Calculated properties

Zn3BeS4 [I-42m], native S interstitial / r2SCAN with HSE06 band edges / ZPL for capture of a valence-band hole (initial charge state -2): 3.05 eV / E_rel (h⁺ capture at q = -2): 1.15 eV / avg. phonon energy (h⁺ capture at q = -2): 24 meV / lower bound on the Huang–Rhys factor S for hole capture in charge state -2: 47.2 / classical barrier ΔE_b for non-radiative hole capture in the -2 charge state: 0.78 eV / emission peak energy for radiative hole capture in charge state -2: 1.90 eV
SrF2 [P4/nmm] / GGA-PBEsol / volume per atom: 15 Å³ per atom [lab value: SrF2 (Fm-3m): volume 15.54 Å³/atom (diffraction)]
CB4Cl6O [R3m], +4.5% shear strain between [0001] and [11-20] / r²SCAN (remark: doubtful) / m_h* (harmonic average over directions): 4.292 m₀
C15H21BrO2 [P2_1] / r2SCAN + spin-orbit coupling / spin-splitting energy ΔE (VB): 0.00 meV / conduction-band spin splitting Δ_c: 0.00 meV